Calculated properties

Within r2SCAN+rVV10, GdTa6Cl18 in R-3 is found to have a volume of 25 Å³/atom.
Ca2AsPS6 in R3, #146 was studied in HSE06+D3, where its volume equals 25 Å³/atom.
ZnBeS2 in Cm was studied in r²SCAN, where its volume equals 17 Å³/atom.
Within r²SCAN, SrNb2O6 in P-31m (at 7.5 GPa) is found to have a volume of 13 Å³/atom. In experiments on SrNb2O6 (P21/c) at ambient pressure, the volume is 13.18 Å³/atom (diffraction).
LuVN2 in P63/mmc, #194 was studied in HSE, where its volume equals 10 Å³/atom.
NaMg2InTe4 in I-42m, #121 was studied in r2SCAN+rVV10, where its volume equals 35 Å³/atom.
Within r²SCAN, Ba2RhPt3Sn4 in P-4m2, #115 is found to have a volume of 24 Å³/atom.
CaCePaO5F in Cm, #8 was studied in r²SCAN, where its volume equals 13 Å³/atom.